r²SCAN+rVV10 gives Sr2PtAu in Fm-3m an average volume per atom of 25.4 Å3/atom. GGA-PBEsol gives URhSn in P6̄2m, No. 189 an average volume per atom of 20.2 Å3/atom. MS2 gives Na₆Si₃OS₈ in P2₁/c, No. 14 an average volume per atom of 21.8 Å3/atom. HSE06+D3 gives AgBi₇O₈Cl₈ in P4mm, No. 99 an average volume per atom of 17.9 Å3/atom. r2SCAN meta-GGA gives ScZr₅P₆ in C2/m, No. 12 an average volume per atom of 18.5 Å3/atom. r2SCAN meta-GGA predicts that FeNiBeSi in F4̄3m, No. 216 has an average volume per atom of 9.7 Å3/atom. r²SCAN+U predicts that HfV₂MoO₆ in R3, No. 146 has an average volume per atom of 11.4 Å3/atom. r²SCAN+rVV10 gives PbIn₄S₇ in Pmn2₁, No. 31 an average volume per atom of 27.1 Å3/atom. MACE-MPA-0 (machine-learned potential) predicts that Ti₂Ir in I4/mmm, No. 139 has an average volume per atom of 15.3 Å3/atom. MACE-MPA-0 (machine-learned potential) predicts that BaAgSnSb in Cmcm, No. 63 has an average volume per atom of 30.9 Å3/atom. DFT-LDA gives PbCdSSe in P6₃mc, No. 186 (P = 1 GPa) an average volume per atom of 26.1 Å3/atom. r²SCAN0 predicts that CeCu2Si2 in I4/mmm has an average volume per atom of 16.6 Å3/atom. In the lab, it shows a volume of 16.59 Å³/atom (198 K, diffraction).